Task: estimate the r2SCAN meta-GGA result for β-BiF$_3$.
Answer: net magnetic moment μ 0.00 Bohr magnetons per atom

Task: estimate the r2SCAN shifted to the HSE06 gap result for BaCu2Se2 (Pnma).
Answer: refractive index n$_a$ at 589 nm 3.20, n (E ∥ b, λ = 589 nm) 3.10 and refractive index along the c axis at 589 nm 3.43

Task: estimate the r2SCAN+rVV10 result for Tb$_5$Sb$_3$ (P6$_3$/mcm) (remark: 4f levels left out).
Answer: DOS at E$_F$ with SOC 0.68 per eV per atom

Task: estimate the r2SCAN+U+rVV10 result for Rb$_3$Mn$_2$GeBr$_9$ (P-3m1).
Answer: unsigned quadrupole coupling constant (QCC) of Ge 0.226 MHz and max. NQR freq. (Ge) 0.038 MHz

Task: estimate the r2SCAN+rVV10 result for As$_{22}$Se$_{49}$S$_{29}$ glass (remark: a learned potential made the glass).
Answer: harmonic vibrational heat capacity per unit mass at 100 K 0.250 kJ/(kg K), harmonic vibrational heat capacity per unit mass at 150 K 0.303 kJ/(kg K), harmonic vibrational heat capacity per unit mass at 200 K 0.333 kJ/(kg K), harmonic vibrational heat capacity per unit mass at 250 K 0.349 kJ/(kg K), harmonic vibrational heat capacity per unit mass at room temperature 0.360 kJ/(kg K) and harmonic vibrational heat capacity per unit mass at 400 K 0.371 kJ/(kg K)

Q: What does r2SCAN+rVV10 give for BiAlBr$_6$ (P-1)?
A: The mean atoms-in-molecules (AIM) basin volume for Bi is 23.1 Å^3, the mean atoms-in-molecules (AIM) basin volume for Al is 5.3 Å^3 and the mean atoms-in-molecules (AIM) basin volume for Br is 38.1 Å^3.

Q: What does r2SCAN meta-GGA give for CaNiAl$_3$ (I4mm)?
A: The bare Drude plasma energy is 5.85 eV, the ħω of the lowest plasmon is 13.93 eV, the plasmonic quality factor −ε$_1$/ε$_2$ at 633 nm is 0.68, the solar absorptance α$_s$ (opaque) is 34 %, the T$_{vis}$ of a 10 nm film is 33 % and the hyperbolic bandwidth is 0.00 eV.

Q: What does HSE06 hybrid DFT give for a S antisite on the In site in BiInS$_3$ (P2$_1$/m)?
A: The (+/0) defect level above the top of the valence band is 0.96 eV, the (+/0) defect level below the bottom of the conduction band is 1.01 eV, the (0/-) defect level above the top of the valence band is 1.01 eV and the (0/-) defect level below the bottom of the conduction band is 0.96 eV.

Task: estimate the r2SCAN meta-GGA result for WMo$_2$MnB$_4$ (Amm2).
Answer: magnetization 0.35 T and spin polarization at E$_F$ -5 %

Task: estimate the r2SCAN meta-GGA result for NbMo3N4 (P63mc).
Answer: mass density 8.86 g/cm3, ΔE vs. competing phases 75 meV/atom, cohesive energy 5.98 eV/atom and N(E$_F$) 0.56 per eV per atom

Task: estimate the HSE06 hybrid DFT result for Ti3Cu3O (Fd-3m).
Answer: formation energy from the elements -0.81 eV/atom

Task: estimate the r2SCAN meta-GGA result for ScPtZn (Cmcm).
Answer: unsigned quadrupole coupling constant (QCC) of Zn 25.0 MHz and max. NQR freq. (Zn) 7.33 MHz

Task: estimate the r2SCAN shifted to the HSE06 gap result for Sr$_2$Np$_2$O$_7$ (P2$_1$/m).
Answer: threshold energy for direct absorption of 1 per micrometer 2.97 eV, theoretical offset of the absorption onset above the band gap 0.00 eV, threshold energy for direct absorption of 10 per micrometer 3.23 eV, direct absorption coefficient at 589 nm 0.00 per μm and photovoltaic efficiency limit of a 0.5 μm film from direct optical transitions 4.9 %

Q: What does r2SCAN meta-GGA give for Y$_5$PtAg$_4$ (P4/mmm)?
A: The optical reflectivity R at 450 nm is 33 %, the optical reflectivity R at 550 nm is 40 %, the optical reflectivity R at 633 nm is 52 % and the optical reflectivity R at 650 nm is 56 %.

Q: What does CHGNet 0.3.0 (machine-learned potential) give for VTlF$_2$ (11-20) (R-3m) (film thickness 6.5 Å)?
A: The surface energy is 0.46 J m-2.

Q: What does r2SCAN meta-GGA give for a dilute Ir solute in β-Sn (I41/amd) (remark: it replaces Sn)?
A: The heat of solution with respect to the pure elemental solute is 0.15 eV and the solute-induced volume change is -14.3 Å³ per solute atom.

Q: What does r2SCAN+U give for La4Ti5Si4O22 (C2/m)?
A: The C$_{11}$ is 234 GPa, the C$_{12}$ is 112 GPa, the C$_{13}$ is 116 GPa, the C$_{22}$ is 242 GPa, the C$_{23}$ is 91.9 GPa and the C$_{33}$ is 290 GPa.

Task: estimate the r2SCAN meta-GGA result for Li$_3$Ag$_2$F$_4$ (P-3m1).
Answer: average volume per atom 10.2 Å³/atom

Task: estimate the r2SCAN meta-GGA result for BaSO$_3$ (P2$_1$/m).
Answer: average volume per atom 16.4 Å³/atom

Q: What does r2SCAN meta-GGA give for Ba$_2$Zn$_2$Si (C2/m)?
A: The intraband plasma frequency is 2.07 eV, the RMS Fermi velocity is 3.11 ×10⁵ m/s, the ρλ is 38.7 ×10⁻¹⁶ Ω m², the minimum plasma energy ħω_p is 1.40 eV, the ω$_p$,max is 2.40 eV and the resistivity scaling figure of merit ρλ for the best axis is 30.8 ×10⁻¹⁶ Ω m².

Task: estimate the DFT (PBEsol) result for AlCuF$_6$ (R-3) (remark: doubtful).
Answer: electron effective mass m* 5.15 mₑ

When NaGaO2 (Pna21) is measured, the volume is 13.12 Å³/atom (diffraction).
Q: What does r2SCAN meta-GGA give for NaGaO$_2$ (R-3m)?
A: The average volume per atom is 10.2 Å³/atom.

Q: What does r2SCAN meta-GGA give for RhCu$_3$Ga$_3$ (P6$_3$/m)?
A: The mean atoms-in-molecules (AIM) basin volume for Rh is 17.5 Å^3, the mean atoms-in-molecules (AIM) basin volume for Cu is 11.8 Å^3 and the mean atoms-in-molecules (AIM) basin volume for Ga is 12.9 Å^3.

Q: What does r2SCAN+rVV10 give for AuRhBr$_4$ (C2/c)?
A: The Au 5d PDOS per atom integrated over occupied states is 9.6, the barycentre of the filled part of the Au 5d band referenced to the valence band edge E$_v$ is -2.07 eV, the Rh 4d PDOS per atom integrated over occupied states is 7.8, the barycentre of the filled part of the Rh 4d band referenced to the valence band edge E$_v$ is -2.03 eV, the Br 4p PDOS per atom integrated over occupied states is 5.2 and the barycentre of the filled part of the Br 4p band referenced to the valence band edge E$_v$ is -2.74 eV.

Q: What does r2SCAN+rVV10 with HSE06 band edges give for a film of K$_2$HgO$_2$(001) [I4/mmm] on BaSrTi$_2$O$_6$(110) [I4mm] [perovskite (100)]?
A: The VBM of K$_2$HgO$_2$ relative to BaSrTi$_2$O$_6$ is -0.930 eV and the CBM of K$_2$HgO$_2$ relative to BaSrTi$_2$O$_6$ is -0.949 eV.

Task: estimate the r2SCAN meta-GGA result for MnRhGa (P6$_3$/mmc).
Answer: intraband plasma frequency 4.88 eV, RMS Fermi velocity 5.85 ×10⁵ m/s, ρλ 12.6 ×10⁻¹⁶ Ω m², minimum plasma energy ħω_p 3.86 eV, ω$_p$,max 5.32 eV and resistivity scaling figure of merit ρλ for the best axis 10.7 ×10⁻¹⁶ Ω m²

Task: estimate the r2SCAN with HSE06 band edges result for a H interstitial in Sr$_2$Hf$_3$O$_8$ (C2/m).
Answer: (+/-) defect level above the top of the valence band 4.21 eV and (+/-) defect level below the bottom of the conduction band 1.74 eV

Q: What does r2SCAN meta-GGA give for Sr$_3$Mg$_2$Zn (P4/mmm)?
A: The wavelength at the reflectance minimum is 670 nm and the R at the reflectance dip is 55 %.

Task: estimate the RPBE result for EuIrGe$_3$ (I4mm).
Answer: elastic tensor component C$_{33}$ 146 GPa, elastic tensor component C$_{44}$ 35.1 GPa and elastic tensor component C$_{66}$ 38.2 GPa

Q: What does r2SCAN+U give for CuGaCrO$_4$ (C2/c)?
A: The maximum local moment m$_{max}$ is 2.41 μB, the magnetization is 0.33 T and the magnetic energy difference ΔE = E$_{other}$ − E$_{FM}$ (lowest-energy other order) is -66 meV per magnetic atom.

Q: What does HSE06 hybrid DFT give for Ra3Bi2FeO9 (P-3m1)?
A: The largest absolute integrated magnetization in any Fe atomic sphere is 3.98 μB.

Q: What does r2SCAN meta-GGA give for BaCa$_2$Ti$_2$H$_{14}$ (I4/mmm)?
A: The static relative permittivity is 11.9.